| crystal | space group | case | measured | functional | remark | result |
|---|---|---|---|---|---|---|
| La<sub>2</sub>ZnSi<sub>3</sub> | P-6m2, No. 187 | - | - | DFT (r2SCAN) | - | magnetic moment 0.00 μB/atom |
| hcp cadmium metal | - | - | - | DFT-PBE | - | density of states within about 0.2 eV of the Fermi level 0.299 states/eV per atom; mean Fermi velocity 11.90 10⁵ m/s |
| KNa<sub>2</sub>In<sub>2</sub>As<sub>3</sub> | P-4m2, No. 115 | - | - | hybrid DFT (HSE06) | - | theoretical band gap 0.39 eV |
| Pd<sub>5</sub>Sn<sub>3</sub> | Cmcm, No. 63 | - | - | DFT-PBE | - | density 10.17 g/cm³; energy above competing phases 9 meV/atom; cohesive energy 4.03 eV/atom; states at Fermi level 0.54 per eV per atom |
| Ca<sub>3</sub>AsCl<sub>3</sub> | Pm-3m, No. 221 | gap: G0W0, wavelength: 589, thickness: 500 | - | an independent-particle absorption spectrum (r²SCAN, shifted to G0W0's gap) | - | theoretical height of the onset of absorption above the band gap 0.00 eV; refractive index at 589 nm 1.97; birefringence at 589 nm 0.000 |
| Al4SiC4 | P63mc | - | density = 3.03 g/cm³ (hexagonal) | DFT-PBE | - | density 2.98 g/cm³; energy above competing phases 48 meV/atom; cohesive energy 5.59 eV/atom |
| RbTaB<sub>2</sub>O<sub>6</sub> | Pmn2<sub>1</sub>, No. 31 | - | - | DFT-PBE | - | density 4.37 g/cm³; cohesive energy 6.60 eV/atom |
| Ba3Ho2O6 | R-3c | - | - | hybrid DFT (HSE06) | 4f levels left out | theoretical band gap 4.98 eV |
| plutonium monoboride (PuB) | I4/mmm, No. 139 | - | PuB (Fm-3m): volume = 14.89 Å³/atom (diffraction) | DFT-PBE | - | volume 17.1 Å³/atom |
| cubic boron phosphide | - | +1% uniaxial strain along [111] | unstrained BP (F-43m): thermal conductivity = 350 W/(m K) (300 K), thermal conductivity = 490 W/(m K) (295 K, time-domain thermoreflectance) | DFT-PBEsol | - | lowest optical phonon at the zone centre (negative if imaginary) 797.9 cm⁻¹; mean lattice thermal conductivity at 300 K 476.7 W/(m K); lattice thermal conductivity across the c axis at 300 K 483.1 W/(m K); lattice thermal conductivity along the c axis at 300 K 464.0 W/(m K); mean lattice thermal conductivity at 300 K with a single isotope of each element 532.0 W/(m K) |
| BaFe2SnO6 | P4/mmm | at 1.5 GPa | - | DFT (r2SCAN) | - | density of states within about 0.2 eV of the Fermi level 0.346 states/eV per atom; spin polarisation near the Fermi level 19.23 %; largest spin moment on one atom 3.204 μB |
| molybdomenite (lead selenite) | - | ultrathin sheet, 1 layer | - | vdW-DF2 | - | cleavage energy 0.86 J/m2 |
| hexagonal La2O3 | P-3m1 | +1% uniaxial strain along [11-20] | unstrained La2O3 (Ia-3): volume = 18.62 Å³/atom (diffraction) | PET-MAD-S 1.6 (machine-learned potential) | - | volume 16.3 Å³/atom |
| LaPd<sub>2</sub>Al<sub>3</sub> | Cmcm, No. 63 | - | - | DFT (r2SCAN) | - | formation energy -0.84 eV/atom |
| sinoite (disilicon dinitride oxide) | - | +1% uniaxial strain along [001] | Si2N2O (Cmc21): a = 8.891, b = 5.478, c = 4.83 Å (diffraction, on the paper's own axes); unstrained Si2N2O (sinoite, Cmc21): density = 2.84 g/cm³ | DFT-PBEsol | - | lattice constant a 8.918 Å; lattice constant b 5.516 Å; lattice constant c 4.916 Å; density 2.751 g/cm³; mean distance to the nearest neighbour 1.672 Å; shortest distance from O to its first shell of neighbours 1.633 Å |
| MgSiP2O8 | Amm2 | neutral P vacancy (site 2 of 2), 24-atom cell | - | hybrid DFT (HSE06) | - | theoretical widest gap near the Fermi level 2.561 eV; theoretical gap between filled and empty levels 2.273 eV; net spin moment of the cell 3 μB; largest spin moment on one atom 0.540 μB |